| Crystal | Space group | Case | Functional | Volume [A^3/atom] | lab value |
|---|---|---|---|---|---|
| zinc-blende InP | - | -3% uniaxial strain parallel to [001] | Vashishta (force field) | 25.1 | unstrained InP (F-43m): volume = 25.03 Å³/atom (diffraction) |
| ZrNCl | R-3m | at 4.5 GPa | PET-OMat-S+D3(BJ) (machine-learned potential) | 15.9 | ZrNCl (R-3m) at ambient pressure: volume = 17.29 Å³/atom (diffraction) |